hybrid DFT (HSE06) run on Dion–Jacobson perovskite RbSr₂Nb₃O₁₀ finished: calculated direct band gap = 3.35 eV, calculated band gap with SOC = 2.91 eV
r2SCAN+U run on calcium-ferrite-type CaCr₂O₄, (100) facet, top layer Ca, then O finished: E − E_VBM of occupied surface states = 0.71 eV, E_CBM − ESS (lowest unoccupied surface state) = 1.04 eV, mean in-plane tensile surface stress = -1.0 N/m
r2SCAN+U run on PbTi2O6 [C2/m] finished: theoretical density = 6.09 g/cm³, E_hull (compound itself excluded from the hull) = 19 meV per atom
r2SCAN+rVV10 run on SrCa₄Te₅ [I4/mmm], at a temperature of 600 K finished: ω at 50% κph accumulation = 44 cm⁻¹, ω at 90% κph accumulation = 91 cm⁻¹
r2SCAN shifted to the HSE06 gap run on CaMgAmNbO₆ [Pc] finished: long-wavelength refractive index = 2.04, ε_inf = 4.14, RI at 589 nm = 2.09, birefringence Δn at long wavelengths = 0.017, birefringence (λ = 589 nm) = 0.021, Abbe value = 22
DFT (r2SCAN) run on MgTl₂SiTeSe₃ [Cm] finished: calculated Eg = 1.04 eV
r2SCAN+rVV10 run on bismuth trisulfide [Ia3̄] finished: average volume per atom = 27.6 Å³ per atom [experiment: Bi2S3 (Pnma): volume 24.91 Å³/atom (diffraction)]
DFT (r2SCAN) run on Mg₁₄ZrCu [P6̄m2] finished: imaginary dielectric function ε2 (interband only) at 3 eV = 8.0, imaginary dielectric function ε2 (interband only) at 5 eV = 1.5